revPBE predicts that KGaSnSe4 (space group I222) has an enthalpy of formation of -0.7 eV atom⁻¹.

r2SCAN+D3(BJ) predicts that BiPOS2 (space group P4/nmm) has an enthalpy of formation of -0.5 eV atom⁻¹.

r2SCAN, corrected for spin-orbit coupling predicts that aluminate sodalite Ca₄Al₆WO₁₆ (space group I4̄3m, no. 217) has an enthalpy of formation of -3.2 eV atom⁻¹.

PBEsol predicts that Zn₂Y (space group Fd3̄m, no. 227) has an enthalpy of formation of -0.4 eV atom⁻¹. In the lab, Zn2Y (Imma) shows a formation enthalpy of -143.8 kJ/mol (powder, 298 K, zinc vapour pressure by dew point).

r2SCAN gives Mn₆FeRu (space group Cmmm, no. 65) an enthalpy of formation of -0.1 eV atom⁻¹.

r2SCAN predicts that Ca₄NpN₄ (space group C2/m, no. 12) has an enthalpy of formation of -1.3 eV atom⁻¹.

r2SCAN predicts that NiRh₂Al₃ (space group P4/mmm, no. 123) has an enthalpy of formation of -1.0 eV atom⁻¹.

r2SCAN gives Mn₂Ni₃Au₃ (space group Pmmm, no. 47) an enthalpy of formation of -0.2 eV atom⁻¹.

r2SCAN+rVV10 gives a random alloy of InGaAs (In fraction 0.756) (space group F4̄3m, no. 216) an enthalpy of formation of -0.4 eV atom⁻¹.

r2SCAN gives La₂Rh₅B₄ (space group Fmmm, no. 69) an enthalpy of formation of -0.8 eV atom⁻¹.

PBEsol predicts that Al₈PAs₅Sb₂ (space group R3m, no. 160) has an enthalpy of formation of -0.3 eV atom⁻¹.

r2SCAN predicts that Sr4PoS3 (space group Pm-3m) has an enthalpy of formation of -2.2 eV atom⁻¹.